First-principles data

lanthanum scandate (LaScO3) (P-6m2)
functional: PBEsol
S at 298.15 K: 113.95 J/(mol K)
direction-averaged optical dielectric constant: 4.006
long-wavelength index of refraction (isotropic average): 2.002
experimental value: LaScO3 (Pnma): refractive index = 2.11 (film, ellipsometry at 400 nm)

wurtzite cadmium selenide (CdSe) (P63mc)
functional: PET-OMAD-S (machine-learned potential)
S at 298.15 K: 87.02 J/(mol K)
experimental value: standard entropy = 83.3 J/(mol K) (hexagonal, 298 K)

ordered In0.5Ga0.5O (R-3m)
functional: PET-OMAD-S (machine-learned potential)
S at 298.15 K: 45.98 J/(mol K)

ZrTaCN (P4/mmm)
functional: PET-OMAD-S (machine-learned potential)
S at 298.15 K: 82.52 J/(mol K)

Ru3Ni (P-6m2)
functional: PET-OMAD-S (machine-learned potential)
S at 298.15 K: 112.12 J/(mol K)

α-germanium telluride (GeTe), under an applied pressure of 3 GPa
functional: PBEsol
S at 298.15 K: 85.64 J/(mol K)
experimental value: GeTe (trigonal, R3m) at ambient pressure: standard entropy = 88.9 J/(mol K) (298 K)

CsBiSe2 (R-3m)
functional: PBEsol
S at 298.15 K: 195.64 J/(mol K)

magnesium metasilicate ilmenite (MgSiO3), under an applied pressure of 9 GPa
functional: PBEsol
S at 298.15 K: 50.65 J/(mol K)
experimental value: MgSiO3 (R-3) at ambient pressure: standard entropy = 53.7 J/(mol K) (298.15 K, thermal relaxation calorimetry)

BaMg2P2 (P-3m1)
functional: PBEsol
S at 298.15 K: 145.65 J/(mol K)

potassium lutetium sulfide (KLuS2) (R-3m)
functional: PET-OMAD-S (machine-learned potential)
S at 298.15 K: 149.24 J/(mol K)

hcp Mg (P63/mmc)
functional: LDA
S at 298.15 K: 31.29 J/(mol K)
experimental value: standard entropy = 32.7 J/(mol K) (298.15 K, evaluated compilation)

aluminum hydride (AlH3) (R-3c)
functional: PET-OMAD-S (machine-learned potential)
S at 298.15 K: 32.916 J/(mol K)
experimental value: standard entropy = 30 J/(mol K) (single crystal, 298 K)